Computed values

At the r2SCAN0 level, β-YF₃ shows a computed band gap of 11.64 eV.
According to GGA-PBE, cubic BaF₂ has a computed band gap of 6.76 eV. As measured, it has a band gap of 10.6 eV (probably a direct gap, at 298 K, by two-photon absorption).
At the HSE level, CuBeBr₃ (space group C222, #21) shows a computed band gap of 3.97 eV.
At the HSE level, TlAlO₂ (space group R32, #155) shows a computed band gap of 3.41 eV.
According to r²SCAN, CaAl₆ (space group Pm3̄m, #221) has a computed band gap of 0.00 eV.
At the HSE level, LiInF₄ (space group Pbcn, #60) shows a computed band gap of 6.69 eV.
At the r2SCAN+rVV10 level, B₂O₃ (space group C2, #5) shows a computed band gap of 6.36 eV. Experiment gives B2O3 (amorphous) an optical gap of 7.2 eV.
According to GGA-PBE, Hg₃Zn₃Se₃Te₂S (space group P31m, #157) has a computed band gap of 0.00 eV.
At the DFT-LDA level, Ca₂ZnN₂ (space group I4/mmm, #139) shows a computed band gap of 0.65 eV. In experiments on it, the band gap is 1.6 eV (crystalline Ca2ZnN2, powder).
At the r2SCAN+rVV10 level, BaFe₂Se₄ (space group I4/m, #87) shows a computed band gap of 1.05 eV.
According to LDA (VWN), BN (space group Fmm2, #42) (+1% biaxial strain in the (010) plane, other dimensions held) has a computed band gap of 3.19 eV. Experimentally, unstrained BN (hexagonal, P63/mmc) has a band gap of 6.4 eV (approximate).
According to r²SCAN, RbCu₂P (space group R3̄m, #166) has a computed band gap of 0.00 eV.
At the r²SCAN level, TaFeSb (space group P6₃mc, #186) shows a computed band gap of 0.00 eV. As measured, TaFeSb (F-43m) has a band gap of 0.53 eV (room-temperature FTIR reflectance).
According to an optimally tuned hybrid with spin-orbit coupling, BIBO (BiB₃O₆) has a computed band gap of 5.97 eV. Experimentally, it has a band gap of 4.55 eV (single crystal).
According to GW (G0W0 from PBE), Li2CN2 (space group I4/mmm) (+5.4% shear strain between [100] and [001]) (remark: doubtful: the step to a band edge, which was taken from another method's bands, may not hold here) has a computed band gap of 5.95 eV.
According to GW (G0W0 from PBE), cubic KZnF₃ has a computed band gap of 7.57 eV.